First-principles data

r2SCAN run on orthorhombic Ba3SrSn2 in Ibam finished: mean on site force constant (Ba) = 39 N/m, mean on site force constant (Sr) = 55 N/m, mean on site force constant (Sn) = 52 N/m
r2SCAN run on rhombohedral GdNi3 in R-3m finished: largest atomic moment = 7.14 μB, magnetisation = 1.34 T, size of the spin polarisation at Fermi level = 37 % [lab value: saturation moment per atom 1.655 μB (polycrystal, 2 K, SQUID hysteresis loops)]
PBEsol run on tetragonal CsRb2ReO4 in I-4, +2.4% biaxial strain parallel to (001) finished: volume = 22 Å³/atom
r2SCAN run on orthorhombic Gd3SnO in C222, Si_Sn, 1 out of 6 finished: density of states within about 0.4 eV of the Fermi level = 0.692 states/eV per atom, spin polarisation near the Fermi level = -0.15 %, net spin moment of the cell = 0.257 μB, largest spin moment on one atom = 7.138 μB
r2SCAN run on hexagonal NdZnTl in P6_3/mmc finished: electrons per atom (filled shells, Tl 6p) = 2.8, band centre from the Fermi level (filled shells, Tl 6p) = -1.87 eV
r²SCAN + SOC run on α-bismuth ferrite finished: magnetic anisotropy constant = -0.060 MJ/m³, magnetic anisotropy energy = -0.024 meV per magnetic atom
r²SCAN+U run on Ba2La2Mn4O11 in Cmmm finished: bulk over shear modulus = 1.74, longitudinal sound speed = 6.36 km/s, transverse sound speed = 3.63 km/s, mean sound speed = 4.03 km/s, Debye temperature = 511 K, minimum lattice thermal conductivity = 1.4 W/(m K)
MS-B86bl run on Ca2Rh3In in R-3m finished: density of states within about 0.2 eV of the Fermi level = 0.671 states/eV per atom
r2SCAN run on V4Ru5Ga in P4/mmm finished: plasma frequency = 3.71 eV, rms Fermi velocity = 2.98 ×10⁵ m/s, resistivity times mean free path = 12.4 ×10⁻¹⁶ Ω m², lowest plasma frequency = 1.58 eV, highest plasma frequency = 4.41 eV, resistivity times mean free path along best axis = 9.05 ×10⁻¹⁶ Ω m²
r²SCAN+rVV10 run on amorphous Ge30P10Se42Te18 (remark: a learned potential made the glass; this method failed its lab check; its conductivities tend to be low) finished: Allen-Feldman thermal conductivity at 300 K = 0.148 W/(m K), thermal diffusivity at 300 K = 0.112 mm²/s
r²SCAN+rVV10 with HSE06 band edges run on orthorhombic ZrGe2(010) on hexagonal GaN(11-20) (remark: this method failed a lab check: a barrier's change between two metals on one substrate) finished: electron barrier = 0.51 eV, hole barrier = 2.69 eV
r2SCAN run on PdPb2/4H-SiC(0001) interface finished: interface energy = 1.50 J/m²
r2SCAN run on orthorhombic TlNpTaO6 in Imma finished: magnetic moment = 0.0 μB/atom
r²SCAN+U run on calcite-type vanadium borate, temp. 600 K finished: lattice thermal conductivity within one 100 nm grain (a) = 12 W/(m K), lattice thermal conductivity within one 100 nm grain (b) = 12 W/(m K), lattice thermal conductivity within one 100 nm grain (c) = 10 W/(m K)
r²SCAN+rVV10 run on tetragonal Ba2In2Bi5 in P4/mmm finished: mean Bader charge (Ba) = 1.25 e, mean Bader charge (In) = -0.17 e, mean Bader charge (Bi) = -0.43 e
HSE06 run on tetragonal AgHg2InS4 in I-42m, (101) surface plane, a half-occupied layer of Ag termination above S, from the bulk band edges finished: surface electron affinity = 5.4 eV